Calculations on Ca5Cu2Ga (I4/mcm) with r2SCAN meta-GGA yield an Eliashberg coupling constant λ of 0.31, a relative contribution of the three lowest phonon branches to λ of 24 %, a critical temperature for superconductivity of 0.00 K, an anisotropic superconducting transition temperature of 0.00 K, a renormalized Sommerfeld coefficient γ0(1 + λep) of 15 mJ/(K² mol of formula units) and a DOS at EF summed over both spin channels of 0.60 per eV per atom.

With r2SCAN meta-GGA, we obtain for CaPtSi (P2_13) an Eliashberg coupling constant λ of 0.20, a relative contribution of the three lowest phonon branches to λ of 20 %, a critical temperature for superconductivity of 0.00 K, an anisotropic superconducting transition temperature of 0.00 K, a renormalized Sommerfeld coefficient γ0(1 + λep) of 1.5 mJ/(K² mol of formula units) and a DOS at EF summed over both spin channels of 0.18 per eV per atom.

Calculations on Hf3Ge2 (P4/mbm) with PBEsol+SOC yield an Eliashberg coupling constant λ of 0.39, a relative contribution of the three lowest phonon branches to λ of 25 %, a critical temperature for superconductivity of 0.23 K, an anisotropic superconducting transition temperature of 0.33 K, a Tc (McMillan) of 0.26 K and a Tc (Allen-Dynes) of 0.27 K.

With r2SCAN meta-GGA, we obtain for LaNi2As2 (P4/nmm) an Eliashberg coupling constant λ of 1.05, a relative contribution of the three lowest phonon branches to λ of 79 %, a critical temperature for superconductivity of 4.1 K, an anisotropic superconducting transition temperature of 6.0 K, a Tc (McMillan) of 4.4 K and a Tc (Allen-Dynes) of 4.7 K.

Calculations on GdOs2B2 (Fddd) with DFT (PBEsol) yield an EPC constant λ for minority-spin electrons of 0.37 and a transport EPC parameter in the minority spin channel of 0.38.

Calculations on CaPd2Ge2 (I4/mmm) with r2SCAN meta-GGA yield an Eliashberg coupling constant λ of 0.60, a relative contribution of the three lowest phonon branches to λ of 52 %, a critical temperature for superconductivity of 1.7 K, an anisotropic superconducting transition temperature of 1.8 K, a Tc (McMillan) of 1.9 K and a Tc (Allen-Dynes) of 2.0 K. In the lab, CaPd2Ge2 (I4/mmm) shows an electron–phonon coupling constant of 0.51 (by McMillan's formula, inverted McMillan formula from Tc and the Debye temperature) and a superconducting temperature of 1.69 K (from the heat capacity, on a single crystal).

With r2SCAN meta-GGA, we obtain for tantalum diboride (TaB2) (I4_1/amd) an Eliashberg coupling constant λ of 0.77, a relative contribution of the three lowest phonon branches to λ of 37 %, a critical temperature for superconductivity of 9.6 K, an anisotropic superconducting transition temperature of 9.9 K, a Tc (McMillan) of 11 K and a Tc (Allen-Dynes) of 12 K.

Calculations on MgNi3B2 (P6_422) with r2SCAN meta-GGA yield an Eliashberg coupling constant λ of 0.10, a relative contribution of the three lowest phonon branches to λ of 11 %, a critical temperature for superconductivity of 0.00 K, an anisotropic superconducting transition temperature of 0.00 K, a renormalized Sommerfeld coefficient γ0(1 + λep) of 2.6 mJ/(K² mol of formula units) and a DOS at EF summed over both spin channels of 0.17 per eV per atom.

Calculations on L12 YIn3 with r2SCAN meta-GGA yield an Eliashberg coupling constant λ of 0.51, a relative contribution of the three lowest phonon branches to λ of 30 %, a critical temperature for superconductivity of 0.97 K, an anisotropic superconducting transition temperature of 0.97 K, a Tc (McMillan) of 1.1 K and a Tc (Allen-Dynes) of 1.1 K. Experimentally, YIn3 (Pm-3m) has a superconducting temperature of 0.78 K (L1_2).

With r2SCAN meta-GGA, we obtain for Y4AsP2S (P2/m) an Eliashberg coupling constant λ of 0.19, a relative contribution of the three lowest phonon branches to λ of 10 %, a critical temperature for superconductivity of 0.00 K, an anisotropic superconducting transition temperature of 0.00 K, a renormalized Sommerfeld coefficient γ0(1 + λep) of 4.6 mJ/(K² mol of formula units) and a DOS at EF summed over both spin channels of 0.21 per eV per atom.

Calculations on SrZnBi2 (I4/mmm) with PBEsol+SOC yield an Eliashberg coupling constant λ of 0.40, a relative contribution of the three lowest phonon branches to λ of 26 %, a critical temperature for superconductivity of 0.12 K, an anisotropic superconducting transition temperature of 0.16 K, a Tc (McMillan) of 0.15 K and a Tc (Allen-Dynes) of 0.15 K.

With PBEsol+SOC, we obtain for diplatinum silicide (Pt2Si) (I4/mmm) an Eliashberg coupling constant λ of 0.27, a relative contribution of the three lowest phonon branches to λ of 72 %, a critical temperature for superconductivity of 0.00 K, an anisotropic superconducting transition temperature of 0.13 K, a renormalized Sommerfeld coefficient γ0(1 + λep) of 2.4 mJ/(K² mol of formula units) and a DOS at EF summed over both spin channels of 0.26 per eV per atom.

With PBEsol+SOC, we obtain for BaPtSi (P2_13) an Eliashberg coupling constant λ of 0.19, a relative contribution of the three lowest phonon branches to λ of 15 %, a critical temperature for superconductivity of 0.00 K, an anisotropic superconducting transition temperature of 0.00 K, a renormalized Sommerfeld coefficient γ0(1 + λep) of 1.9 mJ/(K² mol of formula units) and a DOS at EF summed over both spin channels of 0.23 per eV per atom.

With r2SCAN meta-GGA, we obtain for Sr2Ir (Fm-3m) an Eliashberg coupling constant λ of 0.45, a relative contribution of the three lowest phonon branches to λ of 64 %, a critical temperature for superconductivity of 0.31 K, an anisotropic superconducting transition temperature of 0.35 K, a Tc (McMillan) of 0.36 K and a Tc (Allen-Dynes) of 0.37 K.

Calculations on TaFeP (Pnma) with r2SCAN meta-GGA yield an Eliashberg coupling constant λ of 0.15, a relative contribution of the three lowest phonon branches to λ of 10 %, a critical temperature for superconductivity of 0.00 K, an anisotropic superconducting transition temperature of 0.00 K, a renormalized Sommerfeld coefficient γ0(1 + λep) of 1.9 mJ/(K² mol of formula units) and a DOS at EF summed over both spin channels of 0.23 per eV per atom.

Calculations on cubic dititanium carbide with r2SCAN meta-GGA yield an Eliashberg coupling constant λ of 0.18, a relative contribution of the three lowest phonon branches to λ of 18 %, a critical temperature for superconductivity of 0.00 K, an anisotropic superconducting transition temperature of 0.00 K, a renormalized Sommerfeld coefficient γ0(1 + λep) of 3.2 mJ/(K² mol of formula units) and a DOS at EF summed over both spin channels of 0.39 per eV per atom.

With PBEsol+SOC, we obtain for TaRh2Zn (I4/mmm) an Eliashberg coupling constant λ of 0.23, a relative contribution of the three lowest phonon branches to λ of 50 %, a critical temperature for superconductivity of 0.00 K, an anisotropic superconducting transition temperature of 0.00 K, a renormalized Sommerfeld coefficient γ0(1 + λep) of 3.6 mJ/(K² mol of formula units) and a DOS at EF summed over both spin channels of 0.31 per eV per atom.

With PBEsol+SOC, we obtain for Zr5Sn3N (P63/mcm) an Eliashberg coupling constant λ of 0.36, a relative contribution of the three lowest phonon branches to λ of 13 %, a critical temperature for superconductivity of 0.12 K, an anisotropic superconducting transition temperature of 0.12 K, a Tc (McMillan) of 0.14 K and a Tc (Allen-Dynes) of 0.14 K.

Calculations on Ba3Ir4Sn4 (I-43m) with r2SCAN meta-GGA yield an Eliashberg coupling constant λ of 0.47, a relative contribution of the three lowest phonon branches to λ of 16 %, a critical temperature for superconductivity of 0.55 K, an anisotropic superconducting transition temperature of 0.61 K, a Tc (McMillan) of 0.64 K and a Tc (Allen-Dynes) of 0.65 K.

With r2SCAN meta-GGA, we obtain for BaIrAl2 (Cmcm) an Eliashberg coupling constant λ of 0.35, a relative contribution of the three lowest phonon branches to λ of 22 %, a critical temperature for superconductivity of 0.00 K, an anisotropic superconducting transition temperature of 0.00 K, a renormalized Sommerfeld coefficient γ0(1 + λep) of 4.9 mJ/(K² mol of formula units) and a DOS at EF summed over both spin channels of 0.38 per eV per atom.